First-principles data

r2SCAN meta-GGA gives BaMg2Sn4 [Immm] a Ba-5d N(E_F) per eV per Ba atom of 0.30, a Sn-5s N(E_F) per eV per Sn atom of 0.029 and a Sn-5p N(E_F) per eV per Sn atom of 0.31.
r2SCAN meta-GGA predicts that a Th2Al2C3(031) slab [Pnnm] has a surface IP of 3.00 eV.
r2SCAN meta-GGA predicts that Sc2Pt2Al [Immm] has a Θ_D (elastic) of 290.6 K.
r2SCAN meta-GGA predicts that Sr2Zn3InSn4 [P-4m2] has a Sr-4d N(E_F) per eV per Sr atom of 0.12, a Zn-3d N(E_F) per eV per Zn atom of 0.006, an In-5s N(E_F) per eV per In atom of 0.050, an In-5p N(E_F) per eV per In atom of 0.059, a Sn-5s N(E_F) per eV per Sn atom of 0.037 and a Sn-5p N(E_F) per eV per Sn atom of 0.21.
r2SCAN+rVV10 predicts that Fr2LiPuI6 [Fm-3m] has an energy above the convex hull of 0.0 meV/atom, a calculated density of 5.60 g/cm3 and an E_form (SOC) of -1.548 eV per atom.
r2SCAN+U predicts that MgNi2O3 [Immm] (at 300 K) has a median free path of the heat carriers of 320 nm, a median group velocity of heat-carrying phonons of 4.3 km/s and a median relaxation time of heat-carrying phonons of 68 ps.
r2SCAN meta-GGA predicts that a Zr4Rh2N(111) slab [Fd-3m] (remark: on the Zr3N side of (111), O nearest to Zr, H to N) has a ΔE‡_diss(H2O*, r²SCAN) of 0.03 eV and a r²SCAN transition state energy for dissociative chemisorption of H2O of -0.926 eV.
DFT (PBEsol) predicts that BaAgGaGe2 [I-4m2] has a V/N of 22.1 Å^3/atom.
DFT-LDA predicts that Mg5FeS6 [C2/m] has a density of states within about 0.4 eV of the Fermi energy of 0.344 states/eV per atom, a degree of spin polarisation around E_F of -99.72 % and a largest single-site spin moment (m_max) of 3.250 μ_B.
r2SCAN+rVV10 gives Cs3Zr2I9 [P63/mmc] a V/N of 42.3 Å^3/atom. When it is measured, the volume is 42.10 Å³/atom (diffraction).
r2SCAN+rVV10 gives C3H10N9NaO5 [Pc] a C46 of 1.3 GPa.
EAM (force field) gives Ta4Zr [I4/m] a V/N of 18.8 Å^3/atom.
DD-RSH-CAM with spin-orbit coupling gives ε-Zn(OH)2 an offset of the lowest direct gap above the band gap calculated with DD-RSH-CAM of 0.01 eV.
r2SCAN+U predicts that GeV2O6 [P-1] (at 600 K) has a median speed of heat-carrying phonons along the lowest-κ direction of 2.3 km/s and a median relaxation time of heat-carrying phonons along the lowest-κ direction of 2.7 ps.
HSE06 hybrid DFT gives Ti(IO3)4 [P-1] an electronic part of the relative permittivity (ε_el) of 4.17, a real part of the refractive index of 2.04, a birefringence Δn of 0.219, a sub-bandgap reflectance of 0.117 and an electronic part of the polarisability (α_el) of 31.9 Å³ per formula unit.
r2SCAN+rVV10 predicts that Tl2ZnSnTe4 [I-42m] has a C11 of 42.4 GPa, a C12 of 19.1 GPa, a C13 of 17.1 GPa, a C33 of 64.8 GPa, a C44 of 17.3 GPa and a C66 of 15.2 GPa.
HSE06 hybrid DFT gives CaAg2F8 [I422] a calculated band gap of 3.41 eV.
mBJ predicts that Cd2Al2SiGeN6 [P1] has a calculated band gap of 2.96 eV.
r2SCAN meta-GGA gives LaTiIr2Al [I-4m2] a C11 of 171 GPa, a C12 of 122 GPa, a C13 of 124 GPa, a C33 of 190 GPa, a C44 of 11.9 GPa and a C66 of 39.3 GPa.
r2SCAN with HSE06 band edges gives a F-on-O substitution in BiAsO4 [P21/c] (site 4e at 0.16 0.5 0.24, in the growth that favours it most) a midgap formation energy of 0.60 eV.
r2SCAN meta-GGA predicts that Pd4CuTe [Cmcm] has an unscreened free-carrier plasma energy ħω_p of 3.44 eV, a minimum Drude plasma frequency over polarization directions of 3.09 eV, a −Re(ε)/Im(ε) at a wavelength of 633 nm of 0.33, an α_s (opaque sample) of 37 %, a luminous transmittance T_lum for a 10 nm thin film of 24 % and a hyperbolic spectral bandwidth Δ(ħω) of 0.00 eV.
r2SCAN meta-GGA predicts that NbCo2B2 [I4/mmm] has a V/N of 9.6 Å^3/atom.
r2SCAN meta-GGA predicts that Ba6Sr10Ca [P-31m] has a calculated band gap of 0.00 eV.
r2SCAN with HSE06 band edges predicts that a Nd-on-Cu substitution in BaCu2GeS4 [P3121] (in the growth that favours it most) (remark: further charges may be stable) has a midgap formation energy of 3.26 eV.
r2SCAN + SOC gives LiMg4Ru2H13 [P63/mmc] an E_g (r2SCAN+SOC) of 3.48 eV.
r2SCAN meta-GGA predicts that TlBa2(OH)7 [C2/c] has a shear modulus μ of 16.4 GPa, a Young's modulus E of 43.8 GPa, a transverse contraction ratio of 0.33, a calculated density of 4.89 g/cm3, a bulk modulus −V(∂P/∂V) of 43.5 GPa and a universal elastic anisotropy index of 0.91.
r2SCAN with the gap of HSE06, with independent particles predicts that B1 LaP has a 365 nm k value of the film of 1.33 and a film n at 365 nm of 3.11.
r2SCAN+rVV10 predicts that rhodium(110) on top of tin diselenide (0001) (remark: this method failed a lab check: work of separation) has an interfacial work of separation of 2.54 J/m².
r2SCAN + SOC gives holes in P2TeO6F2 [P-3] a S at carrier concentration 1e+18 cm⁻³ and T = 900 K of 780 μV/K, a S at carrier concentration 1e+19 cm⁻³ and T = 900 K of 581 μV/K, a S at carrier concentration 1e+20 cm⁻³ and T = 900 K of 383 μV/K and a S at carrier concentration 1e+21 cm⁻³ and T = 900 K of 188 μV/K.
r2SCAN+rVV10 shifted to the HSE06 gap gives Cs3CdGe2Br9 [P-3m1] a n(E ⊥ c) at 589 nm of 2.59 and a refractive index n in the crystallographic c direction at λ = 589 nm of 2.90.
r2SCAN meta-GGA gives La2RuAl [P63cm] a (ρλ)_max (worst transport axis) of 31.4 ×10⁻¹⁶ Ω m².
r2SCAN meta-GGA predicts that MgZrTeO6 [P312] (+3% biaxial strain in the (11-20) plane) has a lowest Γ-point phonon frequency excluding acoustic modes (imaginary reported as negative) of 62.84 1/cm.